Calculated properties

r²SCAN predicts that CeAl4 [I4/mmm, tetragonal] has a mean Bader charge (Ce) of 1.29 e and a mean Bader charge (Al) of -0.32 e.
HSE06 gives B3 aluminium antimonide (+0.8% biaxial strain in the (110) plane) a calculated smallest direct gap of 2.050 eV. Measurements on unstrained AlSb (F-43m) find a smallest direct gap of 2.22 eV.
r²SCAN predicts that LiScOS [P21/c, monoclinic] has a nearest neighbours (Li–O) of 1.95 Å, a nearest neighbours (Sc–O) of 2.06 Å and a nearest neighbours (Li–S) of 2.44 Å.
r²SCAN predicts that LiCaN [Pnma] has a mean on site force constant (Li) of 85 N/m, a mean on site force constant (Ca) of 129 N/m and a mean on site force constant (N) of 121 N/m.
r²SCAN gives Zr5NiSn3 [P63/mcm] a mean interband ε2 from 800 to 2500 nm of 28.
r²SCAN with HSE06 band edges gives an Al dopant on a Si site (Al_{Si}) in ordered ZnSn0.5Si0.5P2 [I-4, tetragonal] a transition level above valence band (0/-1) of 0.04 eV and a transition level below conduction band (0/-1) of 1.91 eV.
r²SCAN gives the (0001) surface of Ti2CS [P63/mmc] (ending in half a plane of S over Ti) a surface energy of 1.7 J/m2.
r²SCAN+rVV10 gives the SrTl (111)/rhombohedral gallium oxide (0001) interface (remark: this method failed a lab check: work of separation) a work of separation of 1.84 J/m².